{"compound": "AlInCu₂S₄", "space_group": "I4̄2m, tetragonal", "system": "point defect V_{Al}", "method": "HSE06", "E(2−/−) - E_VBM [eV]": 0.90, "E_CBM - E(2−/−) [eV]": 0.86, "E(3−/2−) - E_VBM [eV]": 1.35, "E_CBM - E(3−/2−) [eV]": 0.41}
{"compound": "Mo₃WVTa", "space_group": "P2₁/m, monoclinic", "method": "r2SCAN", "interband part of Im ε(ω) at a photon energy of 0.5 eV": 60, "interband part of Im ε(ω) at a photon energy of 0.75 eV": 41, "interband part of Im ε(ω) at a photon energy of 1 eV": 37, "interband part of Im ε(ω) at a photon energy of 1.25 eV": 36, "interband part of Im ε(ω) at a photon energy of 1.5 eV": 32, "interband part of Im ε(ω) at a photon energy of 2 eV": 26}
{"compound": "Al₃Ag₂La₂", "space_group": "C2/m, monoclinic", "method": "r2SCAN", "unscreened plasma energy of the conduction electrons [eV]": 3.39, "lowest principal unscreened plasma frequency [eV]": 3.04, "lowest plasmon excitation energy [eV]": 12.39, "plasmonic figure of merit −ε′/ε″ at 633 nm": 0.18, "solar absorptance of an opaque sample [%]": 39, "luminous transmittance of a 10 nm thick film [%]": 23}
{"compound": "Cu₂LaNaO₄", "space_group": "I4/mmm, tetragonal", "method": "r2SCAN+U", "formation enthalpy [eV/atom]": -1.9}
{"compound": "SrPd2P2", "space_group": "I4/mmm", "system": "(001) surface, ending in half a plane of P over 2 Pd", "method": "r2SCAN", "workfunction [eV]": 4.7}
{"compound": "Al₂Mn₃PdZr₂", "space_group": "P3m1, trigonal", "system": "moments aligned ferromagnetically", "method": "r2SCAN", "net magnetization [μ_B/atom]": 1.3}
{"compound": "Ru₂InO₆", "space_group": "P3̄m1, trigonal", "method": "r2SCAN", "formation enthalpy [eV/atom]": -1.2}
{"compound": "HfScCa₂O₆", "space_group": "P2₁/c, monoclinic", "method": "r2SCAN", "formation enthalpy [eV/atom]": -3.3}
{"compound": "amorphous Sn65In35 oxide", "method": "r2SCAN+rVV10", "remark": "a learned potential made the glass; this method failed its lab check; its conductivities tend to be low", "Allen–Feldman thermal conductivity κ_AF at T = 600 K [W m-1 K-1]": 0.918}
{"compound": "K₂MgWO₁₀P₂", "space_group": "P4₁2₁2, tetragonal", "method": "r2SCAN", "V/N [Å³/atom]": 14, "expt.": "K2MgWO10P2 (P1): volume = 14.05 Å³/atom (293 K, diffraction)"}
{"compound": "Pd6Cu5Te", "space_group": "Immm", "method": "r2SCAN", "interband part of Im ε(ω) at a photon energy of 0.5 eV": 90, "interband part of Im ε(ω) at a photon energy of 0.75 eV": 58, "interband part of Im ε(ω) at a photon energy of 1 eV": 41, "interband part of Im ε(ω) at a photon energy of 1.25 eV": 33, "interband part of Im ε(ω) at a photon energy of 1.5 eV": 27, "interband part of Im ε(ω) at a photon energy of 2 eV": 18}
{"compound": "WLa₂N₃", "space_group": "Immm, orthorhombic", "method": "r2SCAN", "average partial charge on lanthanum by Bader partitioning [e]": 1.78, "average partial charge on tungsten by Bader partitioning [e]": 1.47, "average partial charge on nitrogen by Bader partitioning [e]": -1.68}
{"compound": "(001)-oriented MnTlCsCl₄ surface", "space_group": "P4/nmm, tetragonal", "method": "r2SCAN+U+rVV10", "specific surface energy [J m⁻²]": 0.1}
{"compound": "Bi₃In₂Sb", "space_group": "P6̄m2, hexagonal", "system": "-3% uniaxial strain parallel to [0001]", "method": "r2SCAN", "remark": "doubtful: the k-mesh, or the interpolation on it, may be too coarse", "density of states N(E) averaged over approximately E_F ± 0.2 eV [states/eV per atom]": 0.481, "E_strained − E_unstrained [meV per atom]": 7.418, "uniaxial stress (+ tensile, − compressive) [GPa]": -2.984}
{"compound": "bonattite (CuSO₄·3H₂O)", "method": "r2SCAN+U+rVV10", "minimum H–O interatomic distance [angstrom]": 0.98, "minimum S–O interatomic distance [angstrom]": 1.47, "minimum Cu–O interatomic distance [angstrom]": 1.95}
{"compound": "NpHO", "space_group": "R3̄m, rhombohedral", "method": "r2SCAN", "formation enthalpy [eV/atom]": -2.2}
{"compound": "ZnGdAsO", "space_group": "P4/nmm, tetragonal", "system": "T = 600 K", "method": "r2SCAN", "cubic anharmonicity of the forces at classical thermal amplitudes as a percentage of the harmonic term": 25, "percentage contribution of four-phonon processes to the scattering of heat-carrying phonons": 14, "percent of lattice heat conduction due to interband phonon tunneling": 6}
{"compound": "substitutional Sc on the Ni site at the NiSi(001)/Si(001) interface", "system": "areal density 1.12 × 10¹⁴ cm⁻²", "method": "r2SCAN", "remark": "another sort of site lies lower; a nearly equal site gives another shift; the contact is strongly strained; an idealized interface; this method failed its lab check", "dopant energy at the interface relative to that in bulk NiSi [eV]": -2.32}
{"compound": "EuNaAs₂O₇", "space_group": "C2, monoclinic", "method": "r2SCAN shifted to the HSE06 gap", "direct optical absorption onset E_onset at 1 μm⁻¹ [eV]": 3.85, "theoretical absorption edge offset above E_g [eV]": 0.00, "direct optical absorption onset E_onset at 10 μm⁻¹ [eV]": 4.02, "optical absorption coefficient for vertical transitions at a wavelength of 589 nm [per μm]": 0.00, "ideal solar conversion efficiency of a 0.5 micron thick PV cell without phonon-assisted absorption [%]": 0.2}
{"compound": "EuSO₅H", "space_group": "P2₁/c, monoclinic", "method": "r2SCAN and HSE06", "ε(0)": 11}
{"compound": "AlCuRu", "space_group": "P4/nmm, tetragonal", "method": "PBEsol", "remark": "without LO-TO splitting", "highest Γ-point phonon frequency [cm⁻¹]": 331}
{"compound": "CuAu-ordered CuAlSe2", "space_group": "P-4m2", "method": "rMS-RPBEl", "V/N [Å³/atom]": 22, "expt.": "CuAlSe2 (I-42d): volume = 21.54 Å³/atom (diffraction)"}
{"compound": "HfZr5Rh4Cu2", "space_group": "I4mm", "system": "+1.5% biaxial strain in the (110) plane", "method": "PBEsol", "density of states N(E) averaged over approximately E_F ± 0.4 eV [states/eV per atom]": 0.859, "E_strained − E_unstrained [meV per atom]": 2.245, "mean in-plane normal stress in the tension-positive convention [GPa]": 1.300}
{"compound": "Bi2Te3", "space_group": "Fddd", "system": "temperature: 600, bands: hse06", "method": "Boltzmann transport at a constant relaxation time (r2SCAN's bands fitted to HSE06's, with spin-orbit coupling)", "thermopower of the undoped material at 600 K [μV/K]": -302}